At the r2SCAN+rVV10 level, Ba₃S₄I₂ (C2/m) shows a bulk modulus B0 of 21 GPa.
According to r2SCAN+U, Mn₄CoO₈ (R3̄m) has a bulk modulus B0 of 110 GPa.
According to r2SCAN, In₂Zn₂ScLa (P3m1) has a bulk modulus B0 of 68 GPa.
According to r2SCAN, SrCu3Zn2 (Cmcm) has a bulk modulus B0 of 72 GPa.
At the r2SCAN level, AlV₃Zr₂ (R3̄m) shows a bulk modulus B0 of 104 GPa.
At the r2SCAN level, Sn₄TcTi (I4/mcm) shows a bulk modulus B0 of 105 GPa.
According to r2SCAN, Mn₃TaHf₂ (P4/mmm) has a bulk modulus B0 of 149 GPa.
According to r2SCAN, RhLaGeF (P4/nmm) has a bulk modulus B0 of 111 GPa.
According to r2SCAN+rVV10, C20H17F5N2O2 (P1) has a bulk modulus B0 of 11 GPa.
At the r2SCAN level, GdBa₂SbO₆ double perovskite shows a bulk modulus B0 of 141 GPa.
In the lab, HoPO4 (I41/amd) shows a bulk modulus of 152 GPa (zircon, single crystal, 300 K, high-pressure single-crystal XRD). At the RPBE level, HoPO4 (I41/amd) shows a bulk modulus B0 of 121 GPa.
According to PBEsol, TiTaRh5Pt (Pmm2) has a bulk modulus B0 of 279 GPa.